{"formula": "Ba(IO₃)₂", "sg": "C2/c, monoclinic", "xc": "r2SCAN+rVV10", "magnetization M [μB/atom]": 0.00}
{"formula": "Zr₄Zn₂N", "sg": "Fd3̄m, cubic", "case": "helium interstitial defect", "xc": "r2SCAN", "single-atom helium binding energy in the host [eV]": -2.53, "volume change on inserting one He atom [Å³]": 1.4, "ΔM_tot of the cell on adding one He atom [Bohr magnetons]": 0.00}
{"formula": "Cd₂Pd₃O₈", "sg": "R3̄m, rhombohedral", "xc": "r2SCAN", "hole effective mass in the ab plane [mₑ]": 2.9, "c-axis hole effective mass [mₑ]": 3.0}
{"formula": "Ca₂Rh₂Sn₃", "sg": "C2/m, monoclinic", "xc": "r2SCAN", "mean Bader basin volume V_Bader of Ca [Å³]": 14.5, "mean Bader basin volume V_Bader of Rh [Å³]": 24.9, "mean Bader basin volume V_Bader of Sn [Å³]": 26.1}
{"formula": "MgHfN₂", "sg": "R3̄m, rhombohedral", "xc": "r2SCAN", "ΔEf [eV/atom]": -1.67}
{"formula": "CsNaHfSe₃", "sg": "Cmcm, orthorhombic", "xc": "r2SCAN+rVV10", "volume per atom [Å³ per atom]": 31.8}
{"formula": "Cs₂NbCl₅F", "sg": "I4mm, tetragonal", "xc": "r2SCAN+rVV10", "Cs 5p PDOS per atom integrated over occupied states": 6.0, "normalized first moment of the occupied Cs 5p projected density of states about the VBM [eV]": -8.13, "Nb 4d PDOS per atom integrated over occupied states": 3.0, "normalized first moment of the occupied Nb 4d projected density of states about the VBM [eV]": -4.13, "Cl 3p PDOS per atom integrated over occupied states": 5.5, "normalized first moment of the occupied Cl 3p projected density of states about the VBM [eV]": -3.61}
{"formula": "DyAuGe", "sg": "P6₃mc, hexagonal", "case": "holes", "xc": "HSE06", "absolute Seebeck coefficient S(T = 600 K) at doping level N = 1e+18 cm⁻³ [uV/K]": -26, "absolute Seebeck coefficient S(T = 600 K) at doping level N = 1e+19 cm⁻³ [uV/K]": -25, "absolute Seebeck coefficient S(T = 600 K) at doping level N = 1e+20 cm⁻³ [uV/K]": -9}
{"formula": "K3OBr", "sg": "P4/mbm", "case": "(101) surface, 10.6 Å film", "xc": "r2SCAN+D4", "surface ionization energy [eV]": 1.55}
{"formula": "Hf2Ag3In2", "sg": "C2/m", "xc": "r2SCAN", "In 5p PDOS per atom integrated over occupied states": 2.5, "In 5p-band center vs. EF (occupied states) [eV]": -3.14}
{"formula": "CuPt-ordered In₀.₅Ga₀.₅P", "xc": "r2SCAN", "rms atomic displacement of indium per Cartesian direction at 298 K [Å]": 0.096, "rms atomic displacement of gallium per Cartesian direction at 298 K [Å]": 0.090, "rms atomic displacement of phosphorus per Cartesian direction at 298 K [Å]": 0.087}
{"formula": "Ba₃ZnON₂", "sg": "P4/mmm, tetragonal", "case": "vacant oxygen site", "xc": "HSE06", "remark": "further charges may be stable", "transition level ε(+2/+1) measured from the VBM [eV]": 0.08, "transition level ε(+2/+1) measured down from the CBM [eV]": 1.21, "transition level ε(+1/0) measured from the VBM [eV]": 1.20, "transition level ε(+1/0) measured down from the CBM [eV]": 0.09}
{"formula": "BaCaVF7", "sg": "P21/c", "xc": "HSE06", "calculated direct band gap [eV]": 3.70}
{"formula": "film of CaTiO₃(010) on ZnGa₂S₄(100)", "xc": "r2SCAN+rVV10", "work of separation [J/m²]": 0.346, "shortest nearest-neighbor distance across the interface [Å]": 2.85, "dipole potential step across the interface [eV]": -0.527}
{"formula": "HfSeTe", "sg": "P3m1, trigonal", "case": "uniaxial strain ε = +3.6% along [112̄0]", "xc": "r2SCAN+D3(BJ)", "lowest zone-center optical phonon frequency (negative if imaginary) [cm⁻¹]": 16.11}
{"formula": "Ti2Fe3S4", "sg": "Cm", "xc": "PBEsol", "mean density of states in a window of roughly ±0.4 eV centred on EF [states/eV per atom]": 0.718, "electron spin polarization in an energy window around EF [%]": -27.14, "arithmetic mean of the Voigt and Reuss shear moduli [GPa]": 58.99, "aggregate Young's modulus Y (VRH) [GPa]": 148.5, "frequency of the highest optical mode at Γ in the computed cell [cm⁻¹]": 419.4, "largest atomic spin magnetic moment [Bohr magnetons]": 2.077}
{"formula": "Cs₂SnO₁₂H₆", "sg": "P3̄, trigonal", "xc": "r2SCAN+rVV10", "calculated direct band gap [eV]": 3.50, "calculated band gap with SOC [eV]": 3.48}
{"formula": "Sn3O4", "sg": "P21/c", "case": "N on O's site, site 4e at 0.1 0.2 0.72, in the growth that favours it most", "xc": "r2SCAN+rVV10 with HSE06 band edges", "remark": "further charges may be stable", "formation energy at the VBM for charge state 0 [eV]": 2.42, "formation energy at the VBM for charge state -1 [eV]": 3.31}
{"formula": "KAlS3", "sg": "Cmc21", "xc": "r2SCAN", "ΔEf [eV/atom]": -0.90}
{"formula": "Mo3C2", "sg": "C2/m", "xc": "HSE06", "remark": "doubtful: it includes the strain energy of another functional's geometry", "ΔEf [eV/atom]": -0.04, "measured": "Mo3C2 (phase not stated): formation enthalpy -64 kJ/mol"}
{"formula": "Sr₁₁Ir₄O₂₄", "sg": "I4₁/a, tetragonal", "xc": "r2SCAN", "Sr-4d N(EF) per eV per Sr atom": 0.053, "Ir-5d N(EF) per eV per Ir atom": 1.20, "O-2p N(EF) per eV per O atom": 0.33}
{"formula": "MgB₂O₄", "sg": "C2/c, monoclinic", "case": "electrons", "xc": "r2SCAN with spin–orbit coupling", "maximum PF/τ at 300 K [×10¹⁰ W/(m K² s)]": 3.3, "maximum PF/τ at 600 K [×10¹⁰ W/(m K² s)]": 9.0, "maximum PF/τ at 900 K [×10¹⁰ W/(m K² s)]": 16}
{"formula": "Cr(SeO₃)F", "sg": "P1̄, triclinic", "xc": "r2SCAN+U", "electron effective mass along [100] [mₑ]": 0.79, "effective mass mn* for electrons 4° away from the c axis [mₑ]": 2.5, "effective mass of electrons (4° from the normal to the a–c plane) [mₑ]": 9.9}
{"formula": "Cu₂ZnSiTe₄(001)/tetragonal ZrO₂(001) heterostructure", "xc": "r2SCAN+rVV10 with HSE06 band edges", "valence band offset Ev(Cu₂ZnSiTe₄) − Ev(ZrO₂) [eV]": 4.77, "conduction band offset Ec(Cu₂ZnSiTe₄) − Ec(ZrO₂) [eV]": -0.05}
{"formula": "Y₆SbAs₂P₃", "sg": "C2/m, monoclinic", "xc": "r2SCAN", "CIELAB lightness": 66, "color coordinate a*": 1, "b* coordinate in CIELAB colour space": 1, "CIELAB chroma C*": 1}
{"formula": "La₂Se₂S", "sg": "Ibam, orthorhombic", "xc": "r2SCAN+rVV10", "electron effective mass [mₑ]": 0.47}
{"formula": "Ti₂CrCoIr₂Ga₂", "sg": "P4̄m2, tetragonal", "xc": "r2SCAN", "Ir 5d PDOS per atom integrated over occupied states": 8.0, "Ir 5d-band center vs. EF (occupied states) [eV]": -3.61, "Ga 4s PDOS per atom integrated over occupied states": 1.2, "Ga 4s-band center vs. EF (occupied states) [eV]": -7.93, "Ga 4p PDOS per atom integrated over occupied states": 2.6, "Ga 4p-band center vs. EF (occupied states) [eV]": -3.99}
{"formula": "AgBiF₄", "sg": "I4₁/amd, tetragonal", "xc": "MGGAC", "remark": "doubtful", "hole effective mass mh* harmonically averaged over directions [mₑ]": 7.649}
{"formula": "Ag₂CdSiTe₃Se", "sg": "Cm, monoclinic", "case": "holes", "xc": "r2SCAN with spin–orbit coupling", "remark": "The undoped crystal's own electrons and holes change the coefficient by 10 μV/K or more up to 10¹⁸ per cm³ at 600 K and up to 10¹⁹ at 900 K, and the second set's often at heavier doping and lower temperature too. Those values hang on the gap, and on giving electrons and holes the same relaxation time. r2SCAN usually makes a gap too narrow. HSE06 gives these bands a gap of 1.01 eV", "absolute Seebeck coefficient S(T = 600 K) at doping level N = 1e+18 cm⁻³ [uV/K]": 592, "absolute Seebeck coefficient S(T = 600 K) at doping level N = 1e+19 cm⁻³ [uV/K]": 409, "absolute Seebeck coefficient S(T = 600 K) at doping level N = 1e+20 cm⁻³ [uV/K]": 235, "absolute Seebeck coefficient S(T = 600 K) at doping level N = 1e+21 cm⁻³ [uV/K]": 100}
{"formula": "SmMn₄Co₈", "sg": "I4/mmm, tetragonal", "xc": "r2SCAN", "unscreened plasma frequency [eV]": 2.97, "r.m.s. Fermi speed [×10⁵ m/s]": 2.82, "ρλ [×10⁻¹⁶ Ω m²]": 20.6, "plasma frequency along the direction where it is lowest [eV]": 2.81, "largest principal plasma frequency [eV]": 3.25, "figure of merit ρλ along the optimal transport axis [×10⁻¹⁶ Ω m²]": 16.3}
{"formula": "B-type Sc2O3", "sg": "C2/m", "xc": "r2SCAN", "bulk modulus [GPa]": 190, "measured": "Sc2O3 (Ia-3): bulk modulus 188 GPa (isothermal)"}
{"formula": "VIr on a GaAs(100) substrate", "xc": "r2SCAN with HSE06 band edges", "remark": "this method failed its lab check", "Schottky barrier Φn [eV]": 0.50, "Schottky barrier Φp [eV]": 0.72}